crystal & symmetry & case & functional & remark & result & lab value \\
\hline
Sm$_3$CSb & Pm$\bar{3}$m & - & DFT (PBEsol) & - & energy to lift an f electron into the empty bands, in the Hubbard-I limit 5.4 eV & - \\
GaAl2InO6 & Cm & +2% biaxial strain in the (001) plane, other dimensions held & DFT (PBE) & - & energy relative to the unstrained cell 7.071 meV/atom; mean in-plane stress, positive in tension 5.637 GPa & - \\
Mg$_2$HgGa & Fm$\bar{3}$m & - & r2SCAN, from the optical spectrum & - & plasma energy of the free electrons 9.84 eV & - \\
Sr$_2$Ir & I4/mcm & - & DFT (PBE) & - & density 6.70 g/cm³; energy above competing phases 106 meV/atom; cohesive energy 3.61 eV/atom; states at Fermi level 0.53 per eV per atom & - \\
(NO2)AgF4 & I4/m & - & r2SCAN+rVV10 & - & volume 18.6 Å³ per atom & - \\
BaNiF$_5$ & C2/m & - & r2SCAN+U & - & formation energy -2.94 eV per atom & - \\
Li7Ag5S6 & C2 & - & r2SCAN+rVV10 & - & density 4.24 g/cm³; energy above competing phases 32 meV/atom; cohesive energy 3.43 eV/atom & - \\
As$_4$Te$_2$S$_3$ & P2$_1$/m & - & r2SCAN+D4 & - & density 4.15 g/cm³; energy above competing phases 51 meV/atom & - \\
YBiV2O8 & I-4 & - & G0W0 from r2SCAN (with r2SCAN's spin-orbit coupling added) & - & calculated least direct gap by G0W0 with spin-orbit coupling 3.88 eV; calculated excess of the least direct gap over the band gap by G0W0 with spin-orbit coupling 0.03 eV & - \\
AuAgGa$_2$ & Fm$\bar{3}$m & at 3 GPa & r2SCAN+D3(BJ) & - & calculated band gap 0.00 eV & - \\
GaBP2 & P3m1 & - & GW (G0W0 from LDA) & - & calculated band gap 1.11 eV & - \\
Li$_2$BrCl & Fd$\bar{3}$m & - & PET-MAD-S 1.6+D3(BJ) (machine-learned potential) & - & formation energy -2.02 eV per atom & - \\
BaAu$_2$ & P6/mmm & - & DFT (PBEsol) & - & lattice constant a 4.789 Å; density 10.85 g/cm³; mean distance to the nearest neighbour 2.990 Å & a = 4.804, c = 4.119 Å \\
BaMg4GeAs2 & P63/mmc & - & r2SCAN+rVV10 & - & density 3.84 g/cm³; energy above competing phases 9 meV/atom; cohesive energy 3.30 eV/atom & - \\
diamond cubic silicon & - & - & DFT (PBE) & without LO-TO splitting & highest zone-center phonon 503 cm⁻¹ & highest zone-centre phonon = 519.5 cm⁻¹ (diamond, Raman) \\
dicalcium nitride & P$\bar{3}$m1 & - & r2SCAN+rVV10 & - & magnetic moment 0.00 μB per atom & - \\
tantalum dioxyfluoride & P2$_1$/c & - & HSE06 hybrid DFT & - & calculated least direct gap 4.89 eV & TaO2F (Pm-3m): optical gap = 4.1 eV (powder, diffuse reflectance) \\
NaClF$_2$ & P3$_1$21 & start: r²SCAN & GW (G0W0 from r2SCAN) & - & calculated band gap 7.21 eV & - \\
Al2Mo & I4/mcm & on the lattice of Al2Cu & DFT (PBEsol) & - & density of states within about 0.4 eV of the Fermi level 0.638 states/eV per atom & - \\
Zr$_3$Se$_2$S$_4$ & P$\bar{1}$ & - & vdW-DF-C09 & - & calculated smallest direct gap 1.124 eV & - \\
Hf$_6$AlPb$_2$ & P$\bar{6}$2m & - & r2SCAN+rVV10 & - & volume 21.8 Å³ per atom & - \\
magnesium hydroxide & Pna2$_1$ & - & r2SCAN+rVV10 & - & volume 7.6 Å³ per atom & Mg(OH)2 (P-3m1): volume = 8.20 Å³/atom (diffraction) \\
TiNb2 & C2/m & - & r2SCAN with the coupling to phonons & - & Sommerfeld coefficient γ in r2SCAN 18.82 mJ/(mol K²) & - \\
cubic perovskite cesium germanium iodide & - & temperature: 300 & PET-MAD, anharmonic (SCPH) (on a structure that the potential relaxed and DFT didn't) & - & lowest static frequency in the superlattice at 300 K by SCPH in a learned potential -23 cm⁻¹; static frequency of the softest mode that doubles the cell at 300 K by SCPH in a learned potential -7 cm⁻¹; static frequency of the lowest optical mode at Γ, if it's polar, at 300 K by SCPH in a learned potential -23 cm⁻¹; anharmonicity σ at 300 K by SCPH in a learned potential 0.86 & - \\
cesium telluride & Pnma & - & r2SCAN+rVV10 & - & density 4.48 g/cm³; energy above competing phases -163 meV/atom; cohesive energy 2.61 eV/atom & density = 4.3 g/cm³ (pycnometric) \\
RbTl$_3$O$_2$F$_4$ & Pmc2$_1$ & - & r2SCAN+rVV10 & - & formation energy -1.79 eV per atom & - \\
cubic perovskite rubidium zinc fluoride & Pm$\bar{3}$m & - & DFT (PBE) & - & density 4.70 g/cm³; energy above competing phases -15 meV/atom; cohesive energy 3.59 eV/atom & - \\
famatinite-type InGa$_3$P$_4$ & I$\bar{4}$2m & - & DFT-LDA & - & calculated band gap 1.20 eV & - \\
LaLiGe & P6$_3$mc & - & DFT (PBE) & doubtful & density of states within about 0.2 eV of the Fermi level 0.124 states/eV per atom & - \\
KO3Br & R3m & +2.4% biaxial strain in the (0001) plane & r2SCAN meta-GGA & - & calculated band gap 4.18 eV & - \\
Na$_{13}$Sn$_3$Se$_2$ & I4/mmm & - & r2SCAN meta-GGA & - & formation energy -0.50 eV per atom & - \\
hexagonal rhenium diboride & - & +0.5% uniaxial strain along [0001] & DFT (PBEsol) & - & volume 9.0 Å³ per atom & unstrained ReB2 (P63/mmc): volume = 9.08 Å³/atom (diffraction) \\